Computed values

Q: What does DFT-PBEsol give for ScO (space group #59)?
A: The volume per atom is 14.2 Å³/atom.

Task: estimate the r2SCAN+rVV10 result for Rb2SbCl3F2 (space group #2).
Answer: DOS effective mass md* of the conduction band 2.2 m0, effective density of states in the conduction band at 300 K 8.2e+19 per cm³, energy separation between the two lowest conduction bands 0.41 eV, hole mass 4.9 m0, hole DOS mass mdh 7.2 m0 and effective density of states in the valence band at 300 K 4.9e+20 per cm³

Task: estimate the MACE-MPA-0 (machine-learned potential) result for MgCdZnSe3 (space group #186) (remark: without LO-TO splitting).
Answer: highest optical phonon frequency at Γ 294 1/cm

Q: What does DFT-r2SCAN give for Li2LaAlTe4 (space group P2/m)?
A: The electron effective mass m* is 0.58 m0.

Q: What does DFT-HSE06 give for CsPbBrCl2 (space group #127)?
A: The calculated bandgap is 2.61 eV.
In the lab, CsPbBrCl2 (alloy, Pnma) shows a band gap of 2.88 eV.

Task: estimate the DFT-PBEsol result for SnBi4S7 (space group Cm) (-3% uniaxial strain along [100]).
Answer: strain energy 2.139 meV/atom and uniaxial stress σ (positive in tension) -0.989 GPa

Task: estimate the r2SCAN+rVV10 result for MgSe2(110) [Pa-3]/PtS2(0001) [P-3m1].
Answer: work of separation W_sep 0.30 J/m2, closest atomic contact across the interface 2.58 Å and dipole-induced potential shift at the interface -0.06 eV

Q: What does r2SCAN+rVV10 give for C30H30CoN4O10 (space group #2)?
A: The depth of the other spin channel's band edge below the valence band maximum is 0.30 eV and the spin splitting between the conduction band edges is 0.19 eV.

Q: What does DFT-r2SCAN give for Al7Te10 (space group R32) (remark: signs depend on the cell's orientation)?
A: The d11 (SHG) is 9.43 pm/V.

Q: What does DFT-r2SCAN give for the (11-20) surface plane of MgIn2TiO6 (space group #146) (terminated by O over O and O, from the bulk band edges)?
A: The conduction band minimum below the vacuum level is 3.71 eV.

Q: What does rVV10 give for VTi2Se6 (space group #148)?
A: The lowest zone-center optical phonon frequency (negative if imaginary) is 99.90 1/cm.

Task: estimate the r2SCAN+rVV10 result for Cs3Sr2SnBr9 (space group #164).
Answer: energy above hull (E_hull) 45 meV/atom, atomisation energy per atom 3.48 eV/atom, volumetric mass density 3.84 g/cm3 and energy of formation including the spin-orbit interaction -1.937 eV/atom

Q: What does r2SCANh give for monoclinic double perovskite Sr2YNbO6?
A: The static relative permittivity is 29.6.
As measured, it has a static permittivity of 32 (ceramic, microwave frequency).

Q: What does r2SCAN+rVV10 give for RaB2H6 (space group #160)?
A: The volume per atom is 11.6 Å³/atom.

Q: What does DFT-r2SCAN give for Zr6CrSi2 (space group #189)?
A: The ρλ along the worst axis is 31.0 ×10⁻¹⁶ Ω m².

Task: estimate the r2SCAN+U result for Sr3NpO6 (space group R-3).
Answer: formation energy from the elements -3.25 eV/atom
In the lab, Sr3NpO6 (phase not stated) shows a formation enthalpy of -3125.8 kJ/mol (single crystal, 298 K).